Simulation summary

Q: What does r2SCAN, quasi-harmonic to first order, at constant pressure, with the electrons' part, if any give for Mg8WO4(SO4)7 in Cmm2?
A: The heat capacity at constant pressure at room temperature (r2SCAN) is 787 J/(mol K).

Task: estimate the r2SCAN meta-GGA result for L12 Pt₃Ag.
Answer: vibrational entropy S_vib at T = 50 K 22.8 J/(mol K), vibrational entropy S_vib at T = 100 K 65.2 J/(mol K), vibrational entropy S_vib at T = 200 K 125.2 J/(mol K), vibrational entropy S_vib at T = 298 K 162.8 J/(mol K), vibrational entropy S_vib at T = 600 K 231.6 J/(mol K) and vibrational entropy S_vib at T = 1000 K 282.4 J/(mol K)

Q: What does PBEsol+DMFT give for the (110) Ti₅Ru₄Al surface in No. 123 (thickness t = 4.3 Å)?
A: The coefficient of the T-linear term in the electronic heat capacity is 21.33 mJ/(mol K²).

Task: estimate the r2SCAN meta-GGA result for Zr2SbP in P63/mmc.
Answer: C_V at 50 K 22.4 J/(mol K), C_V at 100 K 55.6 J/(mol K), C_V at 200 K 82.4 J/(mol K), C_V at 298 K 91.2 J/(mol K), C_V at 600 K 97.6 J/(mol K) and C_V at 1000 K 98.8 J/(mol K)

Task: estimate the r2SCAN meta-GGA result for Ti₅Co₆Cu in No. 71.
Answer: E above hull 25 meV/atom, cohesive energy 4.95 eV/atom, DOS(E_F) 0.40 per eV per atom, Sommerfeld parameter γ from the bare DOS at E_F 11.4 mJ/(mol K²) and density ρ 7.11 g/cm^3

Task: estimate the r2SCAN meta-GGA result for Cu₂Zn₂Ga in No. 12.
Answer: E above hull 82 meV/atom, cohesive energy 2.76 eV/atom, DOS(E_F) 0.24 per eV per atom, Sommerfeld parameter γ from the bare DOS at E_F 2.80 mJ/(mol K²) and density ρ 8.34 g/cm^3

Task: estimate the PBEsol+DMFT result for La₃Co₂Si₂N₃ in No. 139.
Answer: coefficient of the T-linear term in the electronic heat capacity 7.44 mJ/(mol K²)

Q: What does r2SCAN+U, quasi-harmonic to first order, at constant pressure, with the electrons' part, if any give for Li7V2O6F3 in C2/m?
A: The C_p(300 K) from r2SCAN+U is 360 J/(mol K).

Task: estimate the r2SCAN meta-GGA result for NbBO₄ in No. 141.
Answer: C_V at 50 K 3.6 J/(mol K), C_V at 100 K 21.6 J/(mol K), C_V at 200 K 60.6 J/(mol K), C_V at 298 K 88.8 J/(mol K), C_V at 600 K 127.2 J/(mol K) and C_V at 1000 K 141.0 J/(mol K)

Q: What does PBEsol+DMFT give for Ti₂TaIr in No. 123?
A: The coefficient of the T-linear term in the electronic heat capacity is 10.208 mJ/(mol K²).

Task: estimate the r2SCAN, quasi-harmonic to first order, at constant pressure, with the electrons' part, if any result for ScVCoB₆ in No. 51.
Answer: heat capacity at constant pressure at room temperature (r2SCAN) 143.1 J/(mol K)

Task: estimate the r2SCAN meta-GGA result for BaSrAgSn in F-43m.
Answer: E above hull 108 meV/atom, cohesive energy 3.00 eV/atom, DOS(E_F) 0.69 per eV per atom, Sommerfeld parameter γ from the bare DOS at E_F 6.48 mJ/(mol K²), density ρ 5.52 g/cm^3 and E_form (SOC) -0.510 eV/atom

Q: What does r2SCAN meta-GGA give for Ba₃Au₂In₄ in No. 12?
A: The E above hull is 36 meV/atom, the cohesive energy is 3.18 eV/atom, the DOS(E_F) is 0.64 per eV per atom, the Sommerfeld parameter γ from the bare DOS at E_F is 13.50 mJ/(mol K²), the density ρ is 7.50 g/cm^3 and the E_form (SOC) is -0.675 eV/atom.

Task: estimate the r2SCAN meta-GGA result for Pd₃PtZn₆ in No. 11.
Answer: E above hull 48 meV/atom, cohesive energy 3.17 eV/atom, DOS(E_F) 0.29 per eV per atom, Sommerfeld parameter γ from the bare DOS at E_F 6.7 mJ/(mol K²), density ρ 10.7 g/cm^3 and E_form (SOC) -0.478 eV/atom

Q: What does DFT (PBEsol) give for tetragonal strontium molybdate(VI) (SrMoO4)?
A: The mean coefficient of linear thermal expansion at room temperature is 12.57 ppm/K, the Grüneisen coefficient at a temperature of 300 K is 1.220, the heat capacity at constant pressure (300 K) is 116.70 J/(mol K) and the S_298.15 is 136.02 J/(mol K).
Experimentally, it has a linear thermal expansion coefficient of 11.5 10⁻⁶/K (powder, 298 to 1273 K, high-temperature X-ray diffraction), a Grüneisen parameter of 1.034 (Hill average from single-crystal elastic constants, ultrasonic pulse), a heat capacity of 117.1 J/(mol K) (298 K) and a standard entropy of 128.9 J/(mol K) (tetragonal, 298 K).

Q: What does r2SCAN meta-GGA give for Sc₅CoNi₄ in No. 123?
A: The E above hull is 5 meV/atom, the cohesive energy is 4.78 eV/atom, the DOS(E_F) is 0.62 per eV per atom, the Sommerfeld parameter γ from the bare DOS at E_F is 14.5 mJ/(mol K²) and the density ρ is 5.52 g/cm^3.

Task: estimate the PBEsol+DMFT result for the (001) VCoAs surface in No. 62 (thickness t = 10.3 Å).
Answer: coefficient of the T-linear term in the electronic heat capacity 19.596 mJ/(mol K²)

Task: estimate the r2SCAN meta-GGA result for PdPtCu in No. 107.
Answer: E above hull 23 meV/atom, cohesive energy 4.66 eV/atom, DOS(E_F) 1.15 per eV per atom, Sommerfeld parameter γ from the bare DOS at E_F 8.10 mJ/(mol K²), density ρ 14.5 g/cm^3 and E_form (SOC) -0.106 eV/atom

Task: estimate the r2SCAN meta-GGA result for Rh₅Ir₂Pt in No. 139.
Answer: E above hull 1 meV/atom, cohesive energy 5.93 eV/atom, DOS(E_F) 1.11 per eV per atom, Sommerfeld parameter γ from the bare DOS at E_F 20.88 mJ/(mol K²), density ρ 16.19 g/cm^3 and E_form (SOC) -0.043 eV/atom

Task: estimate the r2SCAN meta-GGA result for ScPdAgZn in No. 216.
Answer: E above hull 62 meV/atom, cohesive energy 3.61 eV/atom, DOS(E_F) 0.50 per eV per atom, Sommerfeld parameter γ from the bare DOS at E_F 4.68 mJ/(mol K²) and density ρ 8.14 g/cm^3

Q: What does PBEsol+DMFT give for a (001)-oriented film of MoRu₆ (roughly 12 Å in thickness, corresponding to a {210} face of the cubic parent)?
A: The coefficient of the T-linear term in the electronic heat capacity is 23.317 mJ/(mol K²).

Task: estimate the PBEsol+DMFT result for W₅Mo in No. 164 (lattice parameters set to Ta₅Mo values).
Answer: coefficient of the T-linear term in the electronic heat capacity 7.176 mJ/(mol K²)

Q: What does r2SCAN meta-GGA give for SrLaZnRuO₆ in No. 7?
A: The vibrational entropy S_vib at T = 50 K is 16 J/(mol K), the vibrational entropy S_vib at T = 100 K is 61 J/(mol K), the vibrational entropy S_vib at T = 200 K is 153 J/(mol K), the vibrational entropy S_vib at T = 298 K is 228 J/(mol K), the vibrational entropy S_vib at T = 600 K is 383 J/(mol K) and the vibrational entropy S_vib at T = 1000 K is 506 J/(mol K).

Q: What does r2SCAN+rVV10 give for La₇Bi₃N₂ in No. 139?
A: The E above hull is 39 meV/atom, the cohesive energy is 5.11 eV/atom, the DOS(E_F) is 0.82 per eV per atom, the Sommerfeld parameter γ from the bare DOS at E_F is 23.3 mJ/(mol K²), the density ρ is 7.88 g/cm^3 and the E_form (SOC) is -1.191 eV/atom.

Q: What does r2SCAN meta-GGA give for CaNi6Ge4 in P-6m2?
A: The E above hull is 3 meV/atom, the cohesive energy is 4.53 eV/atom, the DOS(E_F) is 0.43 per eV per atom, the Sommerfeld parameter γ from the bare DOS at E_F is 11.1 mJ/(mol K²) and the density ρ is 7.64 g/cm^3.

Task: estimate the r2SCAN meta-GGA result for Sc₂W₃Ge₄ in No. 14.
Answer: E above hull 48 meV/atom, cohesive energy 5.62 eV/atom, DOS(E_F) 0.34 per eV per atom, Sommerfeld parameter γ from the bare DOS at E_F 7.11 mJ/(mol K²), density ρ 10.43 g/cm^3 and E_form (SOC) -0.335 eV/atom

Q: What does DFT (PBEsol) give for magnesium germanium diarsenide (MgGeAs2) in No. 122?
A: The frequency of the lowest Γ-point optical mode (negative values denote imaginary frequencies) is 62.45 cm-1, the mean coefficient of linear thermal expansion at room temperature is 3.597 ppm/K, the Grüneisen coefficient at a temperature of 300 K is 0.395, the heat capacity at constant pressure (300 K) is 92.40 J/(mol K) and the S_298.15 is 133.36 J/(mol K).

Task: estimate the r2SCAN meta-GGA result for La₃NiSn in No. 194.
Answer: E above hull 79 meV/atom, cohesive energy 4.43 eV/atom, DOS(E_F) 1.21 per eV per atom, Sommerfeld parameter γ from the bare DOS at E_F 14.30 mJ/(mol K²), density ρ 6.90 g/cm^3 and E_form (SOC) -0.490 eV/atom

Task: estimate the r2SCAN meta-GGA result for ordered GaP₀.₄As₀.₄Sb₀.₂ in No. 44.
Answer: frequency of the lowest Γ-point optical mode (negative values denote imaginary frequencies) 53.86 cm-1, mean coefficient of linear thermal expansion at room temperature 5.410 ppm/K, Grüneisen coefficient at a temperature of 300 K 0.717, heat capacity at constant pressure (300 K) 45.74 J/(mol K) and S_298.15 62.82 J/(mol K)

Task: estimate the r2SCAN meta-GGA result for Ca₂BiTaO₆ in No. 36.
Answer: vibrational entropy S_vib at T = 50 K 27 J/(mol K), vibrational entropy S_vib at T = 100 K 75 J/(mol K), vibrational entropy S_vib at T = 200 K 168 J/(mol K), vibrational entropy S_vib at T = 298 K 242 J/(mol K), vibrational entropy S_vib at T = 600 K 396 J/(mol K) and vibrational entropy S_vib at T = 1000 K 518 J/(mol K)

Q: What does r2SCAN meta-GGA give for Hf₁₀AuSn₇ in No. 162?
A: The E above hull is 0.0 meV/atom, the cohesive energy is 5.45 eV/atom, the DOS(E_F) is 0.55 per eV per atom, the Sommerfeld parameter γ from the bare DOS at E_F is 23.2 mJ/(mol K²), the density ρ is 12.18 g/cm^3 and the E_form (SOC) is -0.467 eV/atom.

Task: estimate the r2SCAN meta-GGA result for NbVFe in No. 74.
Answer: E above hull 18 meV/atom, cohesive energy 5.32 eV/atom, DOS(E_F) 0.80 per eV per atom, Sommerfeld parameter γ from the bare DOS at E_F 5.61 mJ/(mol K²) and density ρ 7.77 g/cm^3